Computed values

DFT (r2SCAN) predicts that Ti2Rh6B (Fm-3m) has an electrical resistivity at 300 K of 18.0 uOhm cm.

DFT (r2SCAN) gives MgLa2Zn3Al4 (P-4m2) an electrical resistivity at 300 K of 21.0 uOhm cm.

DFT (r2SCAN) predicts that SmPd5Ag4 (P-4m2) has an electrical resistivity at 300 K of 7.9 uOhm cm.

DFT (PBEsol) predicts that HfMn2Al5 (I4/mmm) has an electrical resistivity at 300 K of 23.0 uOhm cm.

Experiment gives TaC (Fm-3m) a resistivity of 25 μΩ cm (295 K, handbook value). DFT (PBEsol) predicts that rock-salt TaC (Fm-3m) has an electrical resistivity at 300 K of 14.8 uOhm cm.

PBEsol+SOC predicts that Pd5TlP (P4/mmm) has an electrical resistivity at 300 K of 13.0 uOhm cm.

DFT (r2SCAN) predicts that ZrAuGa (P-6m2) has an electrical resistivity at 300 K of 55.0 uOhm cm.

DFT (r2SCAN) gives MgAu6In (P-6m2) an electrical resistivity at 300 K of 10.9 uOhm cm.

DFT (r2SCAN) gives MgHfZrPd (P4mm) an electrical resistivity at 300 K of 18.1 uOhm cm.

DFT (r2SCAN) gives SrPtCu (P-6m2) (on the lattice of SrPtZn) an electrical resistivity at 300 K of 7.7 uOhm cm.

DFT (PBEsol) gives TaW2ReP4 (C2) an electrical resistivity at 300 K of 20.2 uOhm cm.

DFT (PBEsol) predicts that UPd5Al2 (I4/mmm) has an electrical resistivity at 300 K of 20.0 uOhm cm.

DFT (r2SCAN) gives Ca2Rh5B4 (Fmmm) an electrical resistivity at 300 K of 44.0 uOhm cm.

DFT (PBEsol) gives NbVW2 (Fm-3m) an electrical resistivity at 300 K of 5.5 uOhm cm.

DFT (r2SCAN) gives Zr6BSi2 (P-62m) (on the lattice of Ti6BSi2) an electrical resistivity at 300 K of 68.0 uOhm cm.

DFT (r2SCAN) predicts that SrPtSi3 (I4mm) has an electrical resistivity at 300 K of 23.0 uOhm cm.

DFT (PBEsol) gives GeNb2SiSb2 (P-4m2) an electrical resistivity at 300 K of 22.6 uOhm cm.

DFT (r2SCAN) gives La2O (P4/mmm) an electrical resistivity at 300 K of 58.0 uOhm cm.

PBEsol+SOC gives half-Heusler MgCuBi (F-43m) an electrical resistivity at 300 K of 18.0 uOhm cm.

DFT (PBEsol) predicts that MgTiIrZn (F-43m) has an electrical resistivity at 300 K of 41.1 uOhm cm.

DFT (r2SCAN) predicts that WIr2Ga (P4/mmm) (on the lattice of TaIr2Ga) has an electrical resistivity at 300 K of 9.3 uOhm cm.

PBEsol+SOC gives Ca2Pt2Ga (C2/c) an electrical resistivity at 300 K of 51.0 uOhm cm.

DFT (r2SCAN) predicts that Nd2Co3Al9 (Cmcm) has an electrical resistivity at 300 K of 51.1 uOhm cm.

DFT (r2SCAN) gives Dy2MgSi2 (P4/mbm) an electrical resistivity at 300 K of 36.0 uOhm cm.

DFT (r2SCAN) gives Ru2PtAl3 (P4/mmm) an electrical resistivity at 300 K of 7.3 uOhm cm.

Measurements on Fe3Al (Fm-3m) find a resistivity of 80 μΩ cm. DFT (PBEsol) gives triiron aluminide (Immm) an electrical resistivity at 300 K of 25.0 uOhm cm.

In experiments on Zr2Al (phase not stated), the resistivity is 80 μΩ cm (293 K). DFT (r2SCAN) predicts that Zr2Al (I4/mcm) has an electrical resistivity at 300 K of 43.2 uOhm cm.

DFT (r2SCAN) predicts that ScHf5N5 (R3m) has an electrical resistivity at 300 K of 33.5 uOhm cm.

DFT (r2SCAN) predicts that YMgCu4 (F-43m) has an electrical resistivity at 300 K of 13.0 uOhm cm.

DFT (PBEsol) predicts that dicobalt carbide (Pnnm) has an electrical resistivity at 300 K of 10.9 uOhm cm.

DFT (r2SCAN) gives Zr3NbC2N2 (P-6m2) an electrical resistivity at 300 K of 55.4 uOhm cm.

DFT (r2SCAN) gives CuNiSb (P4/nmm) an electrical resistivity at 300 K of 14.8 uOhm cm.